DFT results

Q: What does HSE06 give for HfTiS6 (Pm, No. 6)?
A: The computed E_gap is 1.47 eV.

Task: estimate the r²SCAN result for Pd3PtBi2 (Immm).
Answer: computed E_gap 0.00 eV

Task: estimate the HSE06 result for NaYAs2O7 (C2, No. 5) (ε_[100] = -1%, uniaxial).
Answer: computed E_gap 5.83 eV

Task: estimate the evGW0 result for Rb2SiAs2 (Ibam, No. 72).
Answer: computed E_gap 2.36 eV

Q: What does r²SCAN+rVV10 give for RbCu4Br7 (Pmn21, No. 31)?
A: The computed E_gap is 0.00 eV.

Q: What does r²SCAN give for Ba5Sr2O5(O2)2 (I4/mmm)?
A: The computed E_gap is 1.46 eV.

Q: What does HSE06@PBE give for GaAlN2 (Cm, No. 8) (+1.5% biaxial (100) strain at constant perpendicular cell length)?
A: The computed E_gap is 3.96 eV.

Q: What does HSE06 give for BaTa2F12 (P1, No. 1)?
A: The computed E_gap is 7.96 eV.

Task: estimate the HSE06 result for BaPtPb3 (I4mm).
Answer: computed E_gap 0.00 eV

Task: estimate the PBEsol result for BaFBr (Pnma, No. 62).
Answer: computed E_gap 4.86 eV
In the lab, BaFBr (P4/nmm) shows an optical gap of 7.6 eV (excitation spectrum threshold).

Task: estimate the HSE06 result for MnSnF4 (P-1, No. 2).
Answer: computed E_gap 4.29 eV

Task: estimate the HSE06 result for Ca2MgMoN4 (Pmn21, No. 31).
Answer: computed E_gap 3.59 eV